At the WC level, AlB2-type niobium diboride shows a V/N of 9.1 Å³ per atom.
According to PET-OMAD-S (machine-learned potential), wurtzite zinc sulfide (+0.75% biaxial strain in the (0001) plane) has a V/N of 19.4 Å³ per atom. In experiments on unstrained ZnS (P63mc), the volume is 19.81 Å³/atom (diffraction).
According to r²SCAN+D4, Ho₅O₇Cl in R3̄m, rhombohedral has a V/N of 14.4 Å³ per atom.
According to r²SCAN, BaInSn in Imm2, orthorhombic has a V/N of 34.8 Å³ per atom.
At the PET-MAD-S 1.6+D3(BJ) (machine-learned potential) level, B1 strontium telluride shows a V/N of 36.7 Å³ per atom.
At the r²SCAN level, NbPt in Pmma shows a V/N of 16.3 Å³ per atom.
According to LDA, BAlP₂ in P3m1, trigonal has a V/N of 15.5 Å³ per atom.
At the LDA level, hafnium (Hf) in Fm3̄m, cubic shows a V/N of 20.7 Å³ per atom. Experimentally, Hf (P63/mmc) has a volume of 22.38 Å³/atom (diffraction).
According to PBEsol, cubic lanthanum dihydride has a V/N of 14.6 Å³ per atom. Experiment gives it a volume of 15.17 Å³/atom (diffraction).
At the LDA level, Ir₂CuAl in P4/mmm, tetragonal shows a V/N of 12.8 Å³ per atom.
At the MACE-MPA-0 (machine-learned potential) level, Mn₂GaAl₂Ge in P4mm, tetragonal (+1.6% biaxial strain in the (001) plane) shows a V/N of 15.3 Å³ per atom.
According to r²SCAN+U, Mn2In4O9 in Cm has a V/N of 12.2 Å³ per atom.
At the PET-OMat-S (machine-learned potential) level, B2 IrAl in Pm3̄m, cubic (-0.5% biaxial strain in the (001) plane) shows a V/N of 13.6 Å³ per atom.
At the r²SCAN level, Co₈S₉Cl₆₀ in P3, trigonal shows a V/N of 29.9 Å³ per atom.
At the PBE+D3 level, CaAlSiH in P3m1, trigonal shows a V/N of 17.1 Å³ per atom.
According to PBE, LiScAl₆ in Fm3̄m, cubic has a V/N of 16.9 Å³ per atom.
At the r²SCAN level, CaNi2B2 in I4/mmm shows a V/N of 12.3 Å³ per atom.
At the PBEsol level, B19 WIr in Pmma, orthorhombic shows a V/N of 14.7 Å³ per atom. As measured, WIr (Pmma) has a volume of 14.78 Å³/atom (diffraction).
According to r²SCAN, CaCoO₃ in Cmcm, orthorhombic has a V/N of 9.9 Å³ per atom.
At the r²SCAN level, ReAl in P4/nmm (no spin) shows a V/N of 14.1 Å³ per atom.
According to PBE, magnesium antimonate (MgSb₂O₆) in P3̄1m, trigonal has a V/N of 12.2 Å³ per atom. As measured, MgSb2O6 (P42/mnm) has a volume of 10.97 Å³/atom (diffraction).
At the HSE06 level, GaSnSbO6 in Cm shows a V/N of 11.9 Å³ per atom.
At the r²SCAN level, LaTa₈N in I4mm, tetragonal shows a V/N of 19.0 Å³ per atom.
At the MEAM (force field) level, rock-salt titanium nitride in Fm3̄m, cubic (+0.8% uniaxial strain along [111]) shows a V/N of 9.6 Å³ per atom. In the lab, unstrained TiN (Fm-3m) shows a volume of 9.49 Å³/atom (diffraction).
According to r²SCAN, LiYPtGe in F4̄3m, cubic has a V/N of 16.9 Å³ per atom.
According to SevenNet-l3i5 (machine-learned potential), ruthenium dioxide (RuO₂) in P4₂/mnm, tetragonal (+0.5% uniaxial strain along [001]) has a V/N of 10.8 Å³ per atom. Measurements on unstrained RuO2 (P42/mnm) find a volume of 10.45 Å³/atom (diffraction).
At the HSE06 level, CsTlH in R3̄m, rhombohedral shows a V/N of 33.3 Å³ per atom.
At the r²SCAN+U level, LiFe₂WO₆ in Fdd2, orthorhombic shows a V/N of 10.8 Å³ per atom.
According to MACE-MPA-0 (machine-learned potential), Fe₂GeS₂Se in Pc, monoclinic has a V/N of 14.6 Å³ per atom.
According to r²SCAN, Sr₃MnN₃H in P2₁/m, monoclinic has a V/N of 16.4 Å³ per atom.
According to PET-OMat-S (machine-learned potential), CsCl-type MgAu (-0.8% uniaxial strain along [001]) has a V/N of 18.0 Å³ per atom. Experimentally, unstrained MgAu (Pm-3m) has a volume of 17.48 Å³/atom (diffraction).
According to r²SCAN, lithium tetrafluoroborate (LiBF₄) in C222₁, orthorhombic has a V/N of 12.9 Å³ per atom. In experiments on LiBF4 (P3121), the volume is 12.67 Å³/atom (200 K, diffraction).